First-principles data

[HSE06] Hf9In2Al in P4/mmm, neutral In vacancy, 24-atom cell, from the pure elements (remark: doubtful: it includes the strain energy of another functional's geometry): E_f = 3.74 eV
[r2SCAN with HSE06 band edges] GaIn3P4 in #215, P on the Ga site (P_Ga): (2+/+) charge transition level above the VBM = 0.92 eV, (2+/+) charge transition level below the CBM = 0.65 eV, (+/0) charge transition level above the VBM = 1.09 eV, (+/0) charge transition level below the CBM = 0.48 eV
[r2SCAN+rVV10 with HSE06 band edges] Cu(111) [Fm-3m] on top of AlGaN2(010) [Pmc21] [wurtzite (10-10)], lattice match 4 (remark: this method failed a lab check: a barrier's change between two metals on one substrate): φ_Bn = 2.16 eV, φ_Bp = 2.23 eV
[PBEsol] PbThRbCsS4 in #10: E_form = -1.43 eV per atom
[r2SCAN+SOC] Cd5SSe3Te in #107: E_form = -0.59 eV per atom
[r2SCAN] La5NiZn4 in P4/mmm: average Bader volume per La atom = 25.0 Å3, average Bader volume per Ni atom = 23.9 Å3, average Bader volume per Zn atom = 26.6 Å3
[r2SCAN + spin-orbit coupling] Ti2O(PO4)2 in P-1, electrons (remark: The electrons are so heavy that they may hop rather than move in bands, which the calculation assumes): maximum power factor per unit relaxation time (PF/τ) at 300 K = 3.5 ×10¹⁰ W/(m K² s), maximum power factor per unit relaxation time (PF/τ) at 600 K = 5.5 ×10¹⁰ W/(m K² s), maximum power factor per unit relaxation time (PF/τ) at 900 K = 5.8 ×10¹⁰ W/(m K² s)
[r2SCAN+rVV10] PaTbSr2S6 in #14 (remark: 4f levels left out): ΔE_hull = 0.0 meV per atom, density ρ = 4.85 g/cc, spin-orbit-corrected formation energy per atom = -2.246 eV per atom
[SOGGA] Ga2Zr in #63: volume per atom = 17.7 Å³/atom; vs measured: Ga2Zr (Cmmm): volume 17.69 Å³/atom (diffraction)
[optB86b-vdW] CsNdCuTe3 in Cmcm (remark: 4f moments left out): net magnetization = 0.00 μB per atom
[r2SCAN+rVV10] InBi3S6 in #160: average phonon frequency of the Bi atoms = 78 cm-1, average phonon frequency of the In atoms = 102 cm-1, average phonon frequency of the S atoms = 203 cm-1
[r2SCAN] FeLaN2 in #152: B_0 = 136 GPa
[PBEsol] Tl3In2Cl2Br3 in Cm, +2.4% biaxial strain in the (001) plane: volume per atom = 33.8 Å³/atom
[vdW-DF3-opt2] W6NbTa in #65: DOS near E_F (about ±0.4 eV) = 0.429 states/eV per atom
[r2SCAN] AlGa2RuSc3Ge2 in #38: Re(ε) at 633 nm = 12, dielectric loss factor ε″ at 633 nm wavelength = 20
[HISS] Bi2Pb2S3Po2 in #164: calculated smallest direct gap = 0.768 eV
[r2SCAN+rVV10] PbAg2Rb3Cl9 in #164: CIE 1976 lightness = 29, CIE 1976 a* coordinate = 34, b* coordinate in CIELAB colour space = 13, C* = 36
[PBEsol] CoFe3Ca2Si2P2 in #5: B_0 = 124 GPa
[r2SCAN] Y2Au3Al in Fmmm: Re(ε) at 633 nm = -6.4, dielectric loss factor ε″ at 633 nm wavelength = 12
[r2SCAN] (0001)-oriented Hf2Mg4C surface in #164: WF = 3.98 eV
[r2SCAN+U] Ba4Mn3O10 in Cmce: pressure derivative of the band gap = 13.5 meV/GPa, calculated change in band gap per unit volumetric strain = -1.50 eV, calculated logarithmic volume derivative of the minimum direct bandgap = -1.63 eV, logarithmic derivative of the magnetic moment with respect to volume = 0.35, incompressibility K = 111 GPa
[r2SCAN+rVV10] C10H18MgN12O6 in P-1: electron effective mass at 3° from the a axis = 3.6 m0, effective electron mass along a direction 9° from [010] = 4.3 m0
[PET-MAD-S 1.6+D3(BJ) (machine-learned potential)] HfGeN2O in #9, ε_biax = -1.5% in the (001) plane: elastic strain energy = 3.286 meV per atom, average of the two in-plane principal stresses (tension taken as positive) = -1.920 GPa
[r2SCAN] Cu13As2 in #2: Cu 3d partial density of states at the Fermi level per eV per Cu atom = 0.094, As 4s partial density of states at the Fermi level per eV per As atom = 0.045, As 4p partial density of states at the Fermi level per eV per As atom = 0.44